{"formula": "Ga4BAs5", "sg": "R3m, No. 160", "xc": "HSE06", "ΔEf [eV/atom]": -0.26}
{"formula": "YSi0.733Ga0.267", "sg": "Cmcm, No. 63", "case": "random substitutional alloy", "xc": "r2SCAN", "ΔEf [eV/atom]": -0.88}
{"formula": "Sr5Si3", "sg": "I4/mcm, No. 140", "xc": "r2SCAN", "ΔEf [eV/atom]": -0.48, "experiment": "formation enthalpy = -350 kJ/mol (powder, 298 K, Knudsen effusion mass spectrometry and weight loss)"}
{"formula": "RhCa2", "sg": "Fm-3m, No. 225", "xc": "r2SCAN", "ΔEf [eV/atom]": -0.23}
{"formula": "Ni12P5", "sg": "I4/m, No. 87", "xc": "r2SCAN", "ΔEf [eV/atom]": -0.48}
{"formula": "HfLi2Se3", "sg": "C2/m, No. 12", "xc": "r²SCAN+rVV10", "ΔEf [eV/atom]": -1.53}
{"formula": "AlIn3Te6", "sg": "Cm, No. 8", "xc": "rVV10", "ΔEf [eV/atom]": -0.26}
{"formula": "Zn3O2S", "sg": "P61", "xc": "r²SCAN+rVV10", "ΔEf [eV/atom]": -1.36}
{"formula": "GaW2C", "sg": "R3m, No. 160", "xc": "RPA@r²SCAN", "ΔEf [eV/atom]": 0.07}
{"formula": "Au2PdCuPt2Ti2", "sg": "P-4m2, No. 115", "case": "(1,1) superlattice", "xc": "r2SCAN", "ΔEf [eV/atom]": -0.59}
{"formula": "NaBr3", "sg": "P-1, No. 2", "xc": "MS-PBEl", "remark": "doubtful: it includes the strain energy of another functional's geometry", "ΔEf [eV/atom]": -0.84}
{"formula": "Zn4Nb3Hf", "sg": "I4/mmm, No. 139", "xc": "HSE06", "ΔEf [eV/atom]": -0.11}